formula	space group	case	theory	result	experimental value
MoTaC2	P-3m1	-	GGA-PBEsol	electron-phonon resistivity at 300 K 37.8 uOhm cm	-
Ga2SnGeO2(BO3)2	P21/m	-	HSE06 hybrid DFT	calculated energy band gap 4.01 eV	-
KPd2SiTe4	I-42m	-	r2SCAN meta-GGA	D_calc 5.76 g/cm^3; formation energy ΔEcp relative to the most competing phases 200 meV/atom; cohesion energy 3.21 eV atom⁻¹; density of states at the Fermi level 0.74 per eV per atom	-
CdBr2	Cmcm	-	r2SCAN meta-GGA	minimum direct band gap in r2SCAN (starting point of the model) 3.01 eV	CdBr2 (R-3m): band gap = 4.5 eV
B4 ZnO	-	(0001) plane strained biaxially by +0.75%	r2SCAN meta-GGA	volume per atom 11.9 Å^3/atom	unstrained ZnO (P63mc): volume = 11.90 Å³/atom (298 K, diffraction)
Ga2Cu3NiSr2	R3m	-	r2SCAN+rVV10, from the Fermi surface	⟨ωp⟩ 5.50 eV	-
CaLiH3	Pm-3m	-	HSE06 hybrid DFT	calculated minimum direct energy gap 3.57 eV	-
AuPbSn	P63mc	-	r2SCAN+rVV10	D_calc 10.74 g/cm^3; formation energy ΔEcp relative to the most competing phases 58 meV/atom; cohesion energy 3.49 eV atom⁻¹; density of states at the Fermi level 0.46 per eV per atom	-
CsCl-type AgMg	-	-	BLYP	volume per atom 19.2 Å^3/atom	volume = 17.64 Å³/atom (diffraction)
K4CO5	P-1	-	GGA-PBEsol	D_calc 2.30 g/cm^3	-
CuZr	P4/nmm	-	AM05	volume per atom 16.7 Å^3/atom	-
NiMnO6H6	P1	-	r2SCAN+U+rVV10	E_f -1.28 eV atom⁻¹	-
Zn3PtPdK	P-6m2	-	r2SCAN meta-GGA	E_f -0.39 eV atom⁻¹	-
Lu2YNa3S6	C2/m	-	GGA-PBEsol	average bond length from Y to its 6 closest atoms 2.714 Å; average bond length from Lu to its 6 closest atoms 2.674 Å	-
rock-salt BaSe	Fm-3m	-	DFT-LDA	polycrystalline P-wave velocity 3.825 km/s; transverse wave speed cT in a polycrystalline solid 2.152 km/s; Debye temperature from elastic constants 219.6 K	-
CoF2·2H2O	Imm2	-	GGA-PBEsol	W (frontier d-orbital bandwidth) 2.21 eV; largest hopping integral in the frontier d bands 0.331 eV; energy spread of the frontier d-orbital levels 1.07 eV	-
VTiN	Pnma	-	r2SCAN meta-GGA	net magnetic moment μ 0.00 μB/atom	-
GeCl3	R-3	-	DD-RSH-CAM with spin-orbit coupling	calculated DD-RSH-CAM minimum direct gap minus fundamental gap 0.00 eV	-
GdOF	P-62m	-	r2SCAN meta-GGA	D_calc 8.40 g/cm^3; formation energy ΔEcp relative to the most competing phases 159 meV/atom; cohesion energy 6.53 eV atom⁻¹	GdOF (phase not stated): density = 7.67 g/cm³
CsCl-type TcV	-	-	r2SCAN meta-GGA	ρph(300 K) along the best-conducting direction (r2SCAN) 6.05 uOhm cm; ρ_max/ρ_min over crystal directions in r2SCAN 1; resistivity due to phonon scattering at 77 K, calculated with Ziman's formula 0.54 uOhm cm; r2SCAN relative temperature coefficient of the electron-phonon resistivity, d(ln ρ)/dT, at 300 K 0.40 % per K; τ_Drude (300 K, r2SCAN) 27.3 fs; unscreened plasma frequency ωp from the r²SCAN functional 5.44 eV	-
HfCuNaS3	Cmcm	-	r2SCAN+rVV10	E_f -1.40 eV atom⁻¹	-
NaK4Cl5	I4/m	-	GGA-PBEsol	calculated widest band gap in the vicinity of the Fermi level 5.047 eV; calculated E_LUMO − E_HOMO 5.047 eV	-
IrCd2Zn3	R-3m	-	r2SCAN meta-GGA	D_calc 10.59 g/cm^3; cohesion energy 2.45 eV atom⁻¹; density of states at the Fermi level 0.358 per eV per atom	-
InMgBr3	R-3	-	HSE06 hybrid DFT	calculated minimum direct energy gap 3.58 eV	-
Bi2Yb	Cmcm	-	r2SCAN+rVV10	volume per atom 29.2 Å^3/atom	-
AlB2-type YB2	P6/mmm	-	GGA-PBEsol	in-plane ρ0 × λ (⊥ c) 10.10 10⁻¹⁶ Ω m²; ρλ product along [001] 14.27 10⁻¹⁶ Ω m²	-
pyrite-type RuS2	Pa-3	-	HSEsol	calculated energy band gap 1.48 eV	band gap = 1.3 eV (pyrite, indirect, approximate, optical absorption)
BN	P-6m2	sheet, 4 layers	rev-vdW-DF2	energy of cleavage 0.39 J m-2	-
wolframite-type TaScO4	-	-	GGA-PBE	calculated lowest direct bandgap 4.022 eV	-
LaYCl6	P-1	-	r2SCAN meta-GGA	net magnetic moment μ 0.00 μB/atom	-
Ge3C	P3m1	-	BLYP	DOS near EF (about ±0.2 eV) 0.188 states/eV per atom; average band velocity magnitude at EF 4.450 10⁵ m/s	-
PdRhO2	R-3m	-	GGA-PBEsol	electron-phonon resistivity at 300 K 10.4 uOhm cm	resistivity = 10 μΩ cm (in the basal plane, 300 K, ion-beam-patterned bar)